First-principles data

compound	space group	case	experiment	theory	remark	result
TiTa4	R-3m	-	-	PBEsol+DMFT at 600 K with a fixed double counting	-	magnetic ions' share of the states at the poorer edge of the gap by DMFT, taken as 0 if there is no gap or a wide band sets it 0.00 %; electronic heat capacity coefficient by DMFT 19.30 mJ/(mol K²)
Zn7Ti3Sc3	R3m, rhombohedral	-	-	PBEsol+DMFT	-	electronic heat capacity coefficient γ 73.75 mJ/(mol K²)
CrTmTeO6	P-31c, trigonal	-	-	r2SCAN+U	-	vibrational entropy (50 K) 9.0 J/(mol K); vibrational entropy (100 K) 35.1 J/(mol K); vibrational entropy (200 K) 96.3 J/(mol K); vibrational entropy (298 K) 153.9 J/(mol K); vibrational entropy (600 K) 284.4 J/(mol K); vibrational entropy (1000 K) 392.4 J/(mol K)
MgAu4	I4/m	-	-	r2SCAN	-	energy above hull 4 meV/atom; cohesive energy 3.41 eV/atom; states at Fermi level 0.27 per eV per atom; unenhanced Sommerfeld coefficient 3.15 mJ/(mol K²); density 15.52 g/cm³; formation energy with spin-orbit coupling -0.332 eV/atom
YCoAl3	Pnma	-	-	r2SCAN	-	energy above hull 49 meV/atom; cohesive energy 4.44 eV/atom; states at Fermi level 0.45 per eV per atom; unenhanced Sommerfeld coefficient 5.35 mJ/(mol K²); density 4.39 g/cm³
FeSi2	Fm-3m	-	-	PBEsol+DMFT	-	electronic heat capacity coefficient γ 9.453 mJ/(mol K²)
TiNi4Zn3	Pmma	-	-	r2SCAN	-	energy above hull 16 meV/atom; cohesive energy 3.78 eV/atom; states at Fermi level 0.38 per eV per atom; unenhanced Sommerfeld coefficient 7.12 mJ/(mol K²); density 8.32 g/cm³
AuSn with cobalt occupying 2 out of 10 gold sites and indium occupying 4 out of 10 tin sites	-	-	-	r2SCAN	-	volume change on forming from the elements -1.37 %; heat of formation -0.174 eV/atom; energy above competing phases 0.034 eV/atom
HfSn3O8	C2/m	-	-	PBEsol	-	lowest optical phonon at the zone centre (negative if imaginary) 92.66 cm⁻¹; mean linear thermal expansion coefficient at 300 K 3.262 10⁻⁶/K; mean Grüneisen parameter at 300 K 0.750; heat capacity at constant pressure at 300 K 228.2 J/(mol K); entropy at 298.15 K 225.1 J/(mol K)
BiBa7S5	Cmcm, orthorhombic	-	-	r2SCAN+rVV10	-	energy above hull 28 meV/atom; cohesive energy 4.67 eV/atom; states at Fermi level 0.19 per eV per atom; unenhanced Sommerfeld coefficient 5.9 mJ/(mol K²); density 4.74 g/cm³; formation energy with spin-orbit coupling -2.090 eV/atom
W-Si-Nb amorphous alloy (31 at.% Si and 12 at.% Nb, balance W)	-	-	-	r2SCAN	a learned potential made the glass	vibrational entropy at 300 K 3.75 k_B per atom; zero-point energy 37.8 meV/atom
3R-InSe	-	-	density = 5.59 g/cm³ (rhombohedral), bulk modulus = 24 GPa (3-layer polytype, single crystal, single-crystal X-ray diffraction under pressure), heat capacity = 49.42 J/(mol K) (298.15 K, adiabatic calorimetry)	r2SCAN+rVV10	-	volume at 300 K 29.73 Å³/atom; density at 300 K 5.41 g/cm³; static bulk modulus 25 GPa; bulk modulus at 0 K 25 GPa; bulk modulus at 300 K 23 GPa; heat capacity at constant pressure at 300 K 48.2 J/(mol K)
(11-20) Cu2Ni7 surface	P-31m, trigonal	4.3 Å slab	-	PBEsol+DMFT	-	electronic heat capacity coefficient γ 363.96 mJ/(mol K²)
Hg2SO4	P2/c, monoclinic	-	standard entropy = 48 cal/(mol K) (298 K)	r2SCAN+rVV10	-	vibrational entropy (50 K) 43.4 J/(mol K); vibrational entropy (100 K) 87.5 J/(mol K); vibrational entropy (200 K) 151.2 J/(mol K); vibrational entropy (298 K) 197.4 J/(mol K); vibrational entropy (600 K) 296.1 J/(mol K); vibrational entropy (1000 K) 378.7 J/(mol K)
InPdCa	Pnma, orthorhombic	-	-	r2SCAN	-	isochoric heat capacity (50 K) 32.4 J/(mol K); isochoric heat capacity (100 K) 57.9 J/(mol K); isochoric heat capacity (200 K) 69.9 J/(mol K); isochoric heat capacity (298 K) 72.6 J/(mol K); isochoric heat capacity (600 K) 74.4 J/(mol K); isochoric heat capacity (1000 K) 74.7 J/(mol K)
BiPtSr	P-6m2, hexagonal	-	-	r2SCAN+rVV10	-	energy above hull 42 meV/atom; cohesive energy 4.36 eV/atom; states at Fermi level 0.44 per eV per atom; unenhanced Sommerfeld coefficient 3.09 mJ/(mol K²); density 9.89 g/cm³; formation energy with spin-orbit coupling -0.771 eV/atom
Rh2CoW	Amm2, orthorhombic	-	-	r2SCAN	-	energy above hull 49 meV/atom; cohesive energy 6.04 eV/atom; states at Fermi level 0.48 per eV per atom; unenhanced Sommerfeld coefficient 4.52 mJ/(mol K²); density 13.89 g/cm³; formation energy with spin-orbit coupling -0.142 eV/atom
AlSr5	P4/mmm, tetragonal	-	-	r2SCAN	-	energy above hull 36 meV/atom; cohesive energy 2.15 eV/atom; states at Fermi level 0.33 per eV per atom; unenhanced Sommerfeld coefficient 4.68 mJ/(mol K²); density 2.73 g/cm³
glassy 77.7SiO2·16MgO·6.4Y2O3	-	-	-	r2SCAN+rVV10	a learned potential made the glass	vibrational entropy at 300 K 1.82 k_B per atom; zero-point energy 96.1 meV/atom
Co2CsS2	I4/mmm, tetragonal	-	-	PBEsol+DMFT	-	electronic heat capacity coefficient γ 23.410 mJ/(mol K²)
Hf2TiN	Immm	-	-	PBEsol+DMFT	-	electronic heat capacity coefficient γ 5.312 mJ/(mol K²)
AlB2-type MnB2	-	-	heat capacity = 53.6 J/(mol K) (hexagonal, 298.15 K)	r2SCAN, quasi-harmonic to first order, at constant pressure, with the electrons' part, if any	-	heat capacity at constant pressure at 300 K by r2SCAN 48.9 J/(mol K)
CdLi2SiO4	Pmn21, orthorhombic	-	-	r2SCAN	-	vibrational entropy (50 K) 9.6 J/(mol K); vibrational entropy (100 K) 32.0 J/(mol K); vibrational entropy (200 K) 83.2 J/(mol K); vibrational entropy (298 K) 131.2 J/(mol K); vibrational entropy (600 K) 244.0 J/(mol K); vibrational entropy (1000 K) 338.4 J/(mol K)
Ni7Ge	P-6m2	+3.6% biaxial strain in the (0001) plane	-	PBEsol+DMFT	-	electronic heat capacity coefficient γ 112.72 mJ/(mol K²)
HfY2N3	Immm, orthorhombic	-	-	r2SCAN, harmonic	-	vibrational entropy at 298 K by r2SCAN 126.0 J/(mol K); highest phonon at Γ without the LO shift by r2SCAN 524 cm⁻¹; most imaginary phonon (negative, or 0 if there is none) by r2SCAN 0 cm⁻¹; lowest optical phonon at Γ (negative if imaginary) by r2SCAN 124 cm⁻¹; mean phonon frequency by r2SCAN 312 cm⁻¹; zero-point energy by r2SCAN 58.0 meV per atom
uvarovite (Cr2Ca3Si3O12)	-	-	volume = 10.79 Å³/atom (diffraction), density = 3.9 g/cm³ (uvarovite, 298 K), bulk modulus = 165.2 GPa (uvarovite)	r2SCAN+U	-	volume at 300 K 10.94 Å³/atom; density at 300 K 3.80 g/cm³; static bulk modulus 161 GPa; bulk modulus at 0 K 156 GPa; bulk modulus at 300 K 155 GPa; heat capacity at constant pressure at 300 K 342 J/(mol K)
Fe2RuTi	P4/mmm, tetragonal	-	-	PBEsol+DMFT	not the ground state	electronic heat capacity coefficient γ 56.40 mJ/(mol K²)
Ca2Pt4SnSb3	P-4m2	-	-	r2SCAN	-	energy above hull 93 meV/atom; cohesive energy 4.56 eV/atom; states at Fermi level 0.48 per eV per atom; unenhanced Sommerfeld coefficient 11.3 mJ/(mol K²); density 9.93 g/cm³; formation energy with spin-orbit coupling -0.749 eV/atom
Cu3Sn in which aluminum replaces 3 of 10 tin atoms	-	-	-	r2SCAN	-	volume change on forming from the elements -7.87 %; heat of formation -0.0551 eV/atom; energy above competing phases 0.024 eV/atom
La14CSb8O7	P4bm, tetragonal	-	-	r2SCAN+rVV10	-	energy above hull 17 meV/atom; cohesive energy 5.95 eV/atom; states at Fermi level 0.12 per eV per atom; unenhanced Sommerfeld coefficient 8.1 mJ/(mol K²); density 6.15 g/cm³; formation energy with spin-orbit coupling -2.312 eV/atom
Ta10Nb3	P-1	(010) surface, 5.4 Å film	-	PBEsol+DMFT	-	electronic heat capacity coefficient γ 48.00 mJ/(mol K²)
La3Pt4Zn4	Immm	-	-	r2SCAN	-	specific heat at 300 K 0.190 J/(g K); electrons part of heat capacity 3 J/(mol K)